Calculated properties

Compound, Space group, Method, Formation energy [eV/atom], expt.
xenotime O4PTm, -, vdW-DF3-opt2, -3.23, "formation enthalpy = -1965 kJ/mol (powder, 298.15 K, oxide-melt solution calorimetry)"
CsGdO2 (cesium gadolinium oxide), #166, r²SCAN, -2.81, -